{"compound": "HoPS4", "space_group": "I41/acd", "method": "r2SCAN", "remark": "4f levels left out", "band-gap shift per unit pressure [meV/GPa]": 27.0, "calculated derivative of the band gap with respect to ln V [eV]": -1.24, "calculated rate of change of the minimum vertical gap with the natural logarithm of volume [eV]": -1.38, "bulk modulus under hydrostatic loading [GPa]": 45.8}
{"compound": "LaCu2(10-11) (P6/mmm)/TiSi(001) (Pnma) interface, coincidence cell 2", "method": "r2SCAN+rVV10", "interfacial work of separation [J/m²]": 2.42, "shortest interatomic distance across the interface [angstrom]": 2.27, "contact potential difference Φ(LaCu2) − Φ(TiSi) [eV]": -0.795}
{"compound": "Rb2Mn2C12O12·2H2O", "space_group": "P21/c", "method": "a learned potential, on slabs that it relaxed and DFT didn't", "area-weighted surface energy of the Wulff shape (MLIP-relaxed slabs, no DFT relaxation) [J/m²]": 0.48, "relative area of the predominant {hkl} family on the equilibrium crystal shape (ECS), from MLIP-optimized slabs without DFT reoptimization [%]": 33, "Wulff shape flatness (MLIP-relaxed slabs, no DFT relaxation)": 1.35, "elongation of the equilibrium crystal shape from slabs relaxed with a machine-learned potential rather than DFT": 1.34, "Wulff particle sphericity Ψ (surface slabs relaxed by a machine-learning force field, not DFT)": 0.86}
{"compound": "AgAuTe2Se2", "space_group": "P2/c", "method": "r2SCAN+rVV10", "mean atoms-in-molecules (AIM) basin volume for Ag [Å³]": 21.1, "mean atoms-in-molecules (AIM) basin volume for Au [Å³]": 22.7, "mean atoms-in-molecules (AIM) basin volume for Te [Å³]": 29.2, "mean atoms-in-molecules (AIM) basin volume for Se [Å³]": 26.3}
{"compound": "NH4CH2NS2", "space_group": "Pca21", "method": "r2SCAN+rVV10", "conduction-band effective mass along b [m_0]": 1.2, "electron effective mass m_e* along the c direction [m_0]": 1.9, "electron effective mass along the a axis [m_0]": 3.9}
{"compound": "Ta4Nb2Mo", "space_group": "Cmmm", "method": "PET-OMat-S (machine-learned potential)", "transverse acoustic velocity v_T in polycrystalline form [km/s]": 2.293, "Θ_D (elastic) [K]": 290.7}
{"compound": "Ba3V4O13", "space_group": "C2/c", "method": "HSE06", "HSE06 maximum zone-center phonon frequency without the non-analytical term correction [cm^-1]": 1001, "IR intensity of the strongest mode (HSE06) [km/mol per formula unit]": 3727, "ΣI_IR/V (all modes, HSE06) [km/mol per Å³]": 45.19, "relative contribution of the most intense peak to the total infrared intensity at the HSE06 level [%]": 24, "frequency ω of the mode with the highest IR intensity at the HSE06 level [cm^-1]": 816, "experiment": "Ba3V4O13 (C2/c): highest zone-centre phonon = 967 cm⁻¹ (powder, nanostructure, Raman)"}
{"compound": "MgAu2Sn", "space_group": "Pm", "method": "r2SCAN", "NN Au–Sn separation [angstrom]": 2.73, "NN Mg–Au separation [angstrom]": 2.83, "d_NN(Au–Au) [angstrom]": 2.85}
{"compound": "Na2Be4(B2O5)(BO3)2", "space_group": "P1", "method": "PBEsol", "cell volume per atom [A^3/atom]": 9.6}
{"compound": "FeCo2", "space_group": "Cmmm", "method": "HSE06", "calculated bandgap [eV]": 0.00}
{"compound": "AgAsTeO6", "space_group": "P-31c", "system": "oxygen self-interstitial (O_{i}), in equilibrium with the phases into which the crystal would decompose", "method": "r2SCAN with HSE06 band edges", "remark": "further charges may be stable", "formation energy E_f of the defect with charge 0 for a Fermi level at the top of the valence band [eV]": 2.67, "formation energy E_f of the defect with charge -1 for a Fermi level at the top of the valence band [eV]": 4.99, "formation energy E_f of the defect with charge -2 for a Fermi level at the top of the valence band [eV]": 7.12}
{"compound": "C14H12Cl2OS", "space_group": "P1", "method": "r2SCAN+SOC", "r2SCAN E_g w/ SOC [eV]": 3.67}
{"compound": "Mg2AgAlSe4", "space_group": "I-42m", "system": "(100) surface, 11.9 Å film", "method": "MACE-MPA-0 (machine-learned potential)", "surface formation energy [J/m²]": 0.71}
{"compound": "CrTiVS4", "space_group": "Cm", "method": "Boltzmann equation in r2SCAN", "remark": "without scattering by spins", "lattice thermal conductivity anisotropy ratio κ_max/κ_min at 300 K (BTE, r2SCAN)": 1.37, "lowest principal lattice thermal conductivity at 300 K from the phonon Boltzmann equation with r2SCAN force constants [W/m·K]": 7.51, "r2SCAN direction-averaged lattice thermal conductivity κ_L at 300 K [W/m·K]": 8.96}
{"compound": "O3-NaScO2", "space_group": "R-3m", "system": "electrons", "method": "r2SCAN+SOC", "thermopower at 300 K for a doping level of 1e+18 cm⁻³ [μV K⁻¹]": -624, "thermopower at 300 K for a doping level of 1e+19 cm⁻³ [μV K⁻¹]": -426, "thermopower at 300 K for a doping level of 1e+20 cm⁻³ [μV K⁻¹]": -234, "thermopower at 300 K for a doping level of 1e+21 cm⁻³ [μV K⁻¹]": -82}
{"compound": "PbCr3S5", "space_group": "C2/m", "method": "r2SCAN", "per-atom electron population of the occupied Pb(6s) states": 1.9, "centre of gravity of the occupied Pb 6s states with respect to the Fermi energy [eV]": -8.53, "per-atom electron population of the occupied Pb(6p) states": 1.8, "per-atom electron population of the occupied Cr(3d) states": 4.7, "centre of gravity of the occupied Cr 3d states with respect to the Fermi energy [eV]": -3.32, "per-atom electron population of the occupied S(3p) states": 4.7}
{"compound": "Y8CoIr2", "space_group": "C2/m", "method": "r2SCAN", "calculated band gap with SOC [eV]": 0.00}
{"compound": "Sr2Cu3Ge", "space_group": "Fmmm", "method": "r2SCAN", "real permittivity ε′ at 633 nm": -10, "dielectric loss factor ε″ at 633 nm wavelength": 12}
{"compound": "Ba5Ag4Zn", "space_group": "P4/mmm", "method": "r2SCAN", "imaginary part of the dielectric constant due to interband transitions at 3 eV": 7.3, "imaginary part of the dielectric constant due to interband transitions at 5 eV": 4.3}
{"compound": "fergusonite LuTaO4", "space_group": "C2/c", "system": "at 600 K", "method": "r2SCAN", "median free path of the heat carriers [nm]": 8.3, "median speed of heat-carrying phonons [km/s]": 2.6, "median τ of heat-carrying phonons [ps]": 3.0}
{"compound": "columbite-type MgV2O6", "space_group": "Pbcn", "system": "vanadium self-interstitial", "method": "HSE06", "remark": "further charges may be stable", "ε(5+/4+) − E_v [eV]": 1.74, "E_c − ε(5+/4+) [eV]": 1.82, "ε(4+/0) − E_v [eV]": 2.23, "E_c − ε(4+/0) [eV]": 1.33}
{"compound": "CsK2Pt3P2", "space_group": "R-3m", "method": "r2SCAN+rVV10", "unscreened plasma frequency [eV]": 2.55, "root-mean-square Fermi velocity [×10⁵ m/s]": 3.06, "ρ_0λ product [×10⁻¹⁶ Ω m²]": 26.1, "minimum plasma frequency [eV]": 1.50, "ω_p,max [eV]": 2.94, "ρλ product along the best axis [×10⁻¹⁶ Ω m²]": 21.1}
{"compound": "CaLaAg2", "space_group": "Fm-3m", "method": "PBEsol", "lowest optical phonon frequency at Γ (imaginary shown as negative) [cm^-1]": 59.47}
{"compound": "LaGaN", "space_group": "R-3m", "method": "r2SCAN", "per-atom electron population of the occupied Ga(4p) states": 1.8, "centre of gravity of the occupied Ga 4p states with respect to the Fermi energy [eV]": -3.36, "per-atom electron population of the occupied N(2p) states": 3.9, "centre of gravity of the occupied N 2p states with respect to the Fermi energy [eV]": -3.35}
{"compound": "KAu(SO4)2", "space_group": "C2/c", "method": "r2SCAN shifted to the HSE06 gap", "refractive index n (λ → ∞)": 1.83, "ion-clamped dielectric constant": 3.33, "refractive index at 589 nm": 1.89, "Δn (long-wavelength limit)": 0.332, "birefringence value (Δn) at λ = 589 nm": 0.420, "V-number": 14}
{"compound": "Sc2GeSe4", "space_group": "Fd-3m", "method": "r2SCAN+rVV10", "remark": "has imaginary modes; without LO-TO splitting", "highest phonon wavenumber at q = 0 (without LO–TO splitting) [cm^-1]": 284}
{"compound": "V2Fe3", "space_group": "I4/mmm", "method": "r2SCAN", "unscreened Drude ħω_p [eV]": 4.64, "smallest eigenvalue of the unscreened plasma frequency tensor [eV]": 4.48, "energy of the lowest plasmon mode [eV]": 16.01, "α_s (opaque sample) [%]": 43, "daylight transmission at 10 nm thickness [%]": 22, "spectral width of the indefinite-permittivity range [eV]": 0.00}
{"compound": "ordered PdTeSe0.5S0.5", "space_group": "Pm", "method": "PET-OMat-S (machine-learned potential)", "heat of formation [eV per atom]": -0.29}
{"compound": "MgHf3N4", "space_group": "Pm-3m", "system": "+2.4% shear strain between [001] and [110]", "method": "LAK", "calculated bandgap [eV]": 0.00}
{"compound": "K2SrCdBiSb", "space_group": "Pmc21", "method": "r2SCAN+rVV10", "E_hull [meV/atom]": 0.0, "cohesive energy [eV per atom]": 2.48, "calculated density [g/cm³]": 4.96, "formation energy E_f calculated with spin–orbit coupling (SOC) [eV per atom]": -0.732}
{"compound": "Li2MoO4", "space_group": "R-3", "method": "MS2", "heat of formation [eV per atom]": -2.19, "experiment": "formation enthalpy = -1520 kJ/mol (298.15 K, National Bureau of Standards evaluation of thermochemical measurements)"}
{"compound": "Sc4P3S", "space_group": "Cmmm", "method": "r2SCAN with the coupling to phonons", "electronic heat capacity coefficient calculated with r2SCAN, after any correction for spin-orbit interaction [mJ/(mol K²)]": 4.84}